{"compound": "γ-TiAl", "space_group": "P4/mmm", "method": "DFT (PBE)", "density of states within about 0.2 eV of the Fermi energy [states/eV per atom]": 0.910, "mean carrier speed at the Fermi energy [10⁵ m/s]": 3.682, "ħω_p (directional average) [eV]": 4.835, "ħω_p,ab [eV]": 5.019, "ħω_p,c [eV]": 4.445, "ρ × λ (directional average) [10⁻¹⁶ Ω m²]": 8.789}
{"compound": "CaCu2Si2", "space_group": "I4/mmm", "method": "DFT (PBEsol)", "density of states within about 0.2 eV of the Fermi energy [states/eV per atom]": 0.303, "ħω_p (directional average) [eV]": 5.912, "ħω_p,ab [eV]": 5.524, "ħω_p,c [eV]": 6.620, "ρ × λ (directional average) [10⁻¹⁶ Ω m²]": 11.97, "ρ0λ within the basal plane [10⁻¹⁶ Ω m²]": 13.70}
{"compound": "body-centered cubic V", "system": "biaxially strained by -1% in the (001) plane", "method": "r2SCAN meta-GGA", "density of states within about 0.2 eV of the Fermi energy [states/eV per atom]": 1.647, "mean carrier speed at the Fermi energy [10⁵ m/s]": 4.158, "ħω_p (directional average) [eV]": 8.278, "ħω_p,ab [eV]": 8.316, "ħω_p,c [eV]": 8.202, "ρ × λ (directional average) [10⁻¹⁶ Ω m²]": 3.483, "measured": "unstrained V (Im-3m): plasma energy 4.9 eV (295 K, Drude fit), plasma energy 5.2 eV, plasma energy 5.16 eV (Drude fit by eye to infrared optical constants)"}
{"compound": "InTe", "space_group": "Fm-3m", "system": "at p = 1.5 GPa", "method": "DFT-LDA", "density of states within about 0.2 eV of the Fermi energy [states/eV per atom]": 0.425, "mean carrier speed at the Fermi energy [10⁵ m/s]": 10.86}
{"compound": "LaCu2", "space_group": "P6/mmm", "system": "+2.4% [0001] uniaxial strain, lateral dimensions fixed", "method": "DFT (PBEsol)", "density of states within about 0.2 eV of the Fermi energy [states/eV per atom]": 0.606, "mean carrier speed at the Fermi energy [10⁵ m/s]": 5.442, "ħω_p (directional average) [eV]": 5.171, "ħω_p,ab [eV]": 5.588, "ħω_p,c [eV]": 4.215, "ρ × λ (directional average) [10⁻¹⁶ Ω m²]": 11.18}
{"compound": "CuZnO2", "space_group": "P-4m2", "system": "biaxially strained by +3% in the (001) plane", "method": "DFT-LDA", "density of states within about 0.2 eV of the Fermi energy [states/eV per atom]": 0.599, "energy relative to the unstrained structure [meV atom⁻¹]": 4.051, "average in-plane normal stress (+ tensile, − compressive) [GPa]": 2.026}
{"compound": "hcp Zn", "system": "+3.6% [11-20] uniaxial strain, lateral dimensions fixed", "method": "r2SCAN meta-GGA", "density of states within about 0.2 eV of the Fermi energy [states/eV per atom]": 0.222, "mean carrier speed at the Fermi energy [10⁵ m/s]": 13.23, "ħω_p (directional average) [eV]": 9.197, "ρ × λ (directional average) [10⁻¹⁶ Ω m²]": 8.968, "measured": "unstrained Zn (P63/mmc): plasma energy 10 eV"}
{"compound": "cubic TiC", "system": "uniaxial strain ∥ [111]: -1.5%", "method": "PW91", "density of states within about 0.2 eV of the Fermi energy [states/eV per atom]": 0.146}